{"compound": "La1 Sr2 Te3", "space_group": "P3̄m1", "method": "r²SCAN+rVV10", "unscreened plasma energy of free electrons [eV]": 2.60, "least unscreened plasma energy over polarisations [eV]": 1.29, "lowest plasmon [eV]": 1.16, "interband onset [eV]": 0.63, "width of clear window above plasmon [eV]": 0.00, "sunlight absorbed by an opaque piece [%]": 74}
{"compound": "shirokshinite (K₀.₅Na₀.₅MgSi₂O₅F)", "system": "-4.5% uniaxial strain along [100]", "method": "PBEsol", "lowest optical phonon at the zone centre (negative if imaginary) [cm⁻¹]": 73.16, "mean electronic relative permittivity": 2.498, "long-wavelength refractive index (mean over directions)": 1.581}
{"compound": "ordered SnSSe₀.₅Te₀.₅", "space_group": "Pm", "method": "r²SCAN+rVV10", "remark": "doubtful: the gap is so narrow that the bands may be crossed or inverted", "calculated band gap [eV]": 0.12}
{"compound": "Ga1 Si1 Ti1", "space_group": "Cmcm", "system": "+1.6% uniaxial strain along [010], other dimensions held", "method": "HSE06", "remark": "without LO-TO splitting", "top optical phonon [cm-1]": 396}
{"compound": "Ge3 In3 La2", "space_group": "Pmmm", "method": "r2SCAN", "states at the Fermi level per eV per atom of its element (La 5d)": 0.45, "states at the Fermi level per eV per atom of its element (La 4f)": 0.16, "states at the Fermi level per eV per atom of its element (In 5s)": 0.087, "states at the Fermi level per eV per atom of its element (In 5p)": 0.32, "states at the Fermi level per eV per atom of its element (Ge 4s)": 0.060, "states at the Fermi level per eV per atom of its element (Ge 4p)": 0.43}
{"compound": "B2 Ru1 Ta2", "space_group": "P4/mnc", "method": "r2SCAN", "resistivity times mean free path along worst axis [×10⁻¹⁶ Ω m²]": 19.5}
{"compound": "Al1 Co10 Ge9 Ta10(210)", "space_group": "P4̄", "system": "no spin", "method": "r2SCAN", "surface energy [J/m2]": 2.74}
{"compound": "Se2 Sr1", "space_group": "Pnma", "method": "r²SCAN+rVV10", "remark": "has imaginary modes; without LO-TO splitting", "top optical phonon [cm-1]": 205}
{"compound": "Hf1 N2 Sc1", "space_group": "P4/mmm", "method": "PBEsol", "resistivity at 300 K of a square wire 8 nm wide [μΩ cm]": 17.6}
{"compound": "Cu1 Ni2 Ti5", "space_group": "I4/mmm", "method": "BEEF-vdW", "density of states within about 0.4 eV of the Fermi level [states/eV per atom]": 1.546}
{"compound": "Ac1 Fe1 O6 Pu1", "space_group": "P312", "method": "r²SCAN+U", "electron density of states mass [m_e]": 14, "effective density of conduction states at 300 K [per cm³]": 1.3e+21, "distance to the next conduction band of its spin [eV]": 0.00, "hole mass [m_e]": 13, "hole density of states mass [m_e]": 12, "effective density of valence states at 300 K [per cm³]": 1.1e+21}
{"compound": "Fe3Co", "space_group": "P-1", "method": "r2SCAN", "energy of formation [eV/atom]": -0.12}
{"compound": "Al1 Au4 Cu1", "space_group": "Cmmm", "method": "r2SCAN", "field gradient Vzz (Cu) [×10²¹ V/m²]": -0.68, "field gradient's asymmetry (Cu)": 0.13, "quadrupole coupling size (Cu) [MHz]": 3.60, "highest NQR line (Cu) [MHz]": 1.81, "field gradient Vzz (Al) [×10²¹ V/m²]": 0.33}
{"compound": "Ba1 In3", "space_group": "Cmcm", "method": "r2SCAN", "interband ε2 (3 eV)": 12, "interband ε2 (5 eV)": 3.1}
{"compound": "D019 MgCd3", "space_group": "P63/mmc", "method": "r2SCAN", "states at the Fermi level per eV per atom of its element (Cd 4d)": 0.006}
{"compound": "θ-aluminum oxide", "system": "migration of the fluorine interstitial, q = -1", "method": "HSE06", "migration barrier (along [0 1 0]) [eV]": 0.68}
{"compound": "Mo0.5Ni1.5B", "space_group": "I4/mcm", "system": "random alloy", "method": "r2SCAN", "energy of formation [eV/atom]": -0.19}
{"compound": "Ta3Te4Se2", "space_group": "P3m1", "method": "r²SCAN+rVV10", "electrons per atom (filled shells, Se 4p)": 4.4, "band centre from the Fermi level (filled shells, Se 4p) [eV]": -3.25}
{"compound": "NpCm₂O₆", "space_group": "P3̄m1", "method": "r²SCAN shifted to the HSE06 gap", "refractive index at long wavelengths": 2.50, "electronic permittivity": 6.24, "refractive index at 589 nm": 2.65, "birefringence at long wavelengths": 0.261, "birefringence at 589 nm": 1.172, "onset of direct absorption at 1 per μm [eV]": 1.98}
{"compound": "amorphous HfO₂-SiO₂ (molar ratio 59:41)", "method": "r²SCAN+rVV10", "remark": "a learned potential made the glass", "density [g/cm³]": 6.31}
{"compound": "Lu2 O5 Zr1", "space_group": "P1", "method": "r2SCAN", "calculated least direct gap [eV]": 4.54}
{"compound": "1T-molybdenum disulphide", "experiment": "MoS2 (P63/mmc): field gradient asymmetry 0.01 (for Mo, by magic-angle-spinning NMR, on a powder), quadrupole coupling 3.61 MHz (for Mo, for ⁹⁵Mo, by magic-angle-spinning NMR, on a powder)", "method": "r²SCAN+rVV10", "field gradient Vzz (Mo) [×10²¹ V/m²]": -10.3, "field gradient's asymmetry (Mo)": 0.00, "quadrupole coupling size (Mo) [MHz]": 5.49, "highest NQR line (Mo) [MHz]": 1.65, "field gradient Vzz (S) [×10²¹ V/m²]": -4.15, "field gradient's asymmetry (S)": 0.00}
{"compound": "tetragonal CsAuI3 perovskite", "space_group": "I4/mmm", "method": "r²SCAN and r²SCAN+rVV10", "static permittivity": 16.0}
{"compound": "O4 Pd1 Y2", "space_group": "Pbca", "system": "at 300 K", "method": "r2SCAN", "median speed (heat carriers along the worst direction) [km/s]": 2.7, "median lifetime (heat carriers along the worst direction) [ps]": 8.9}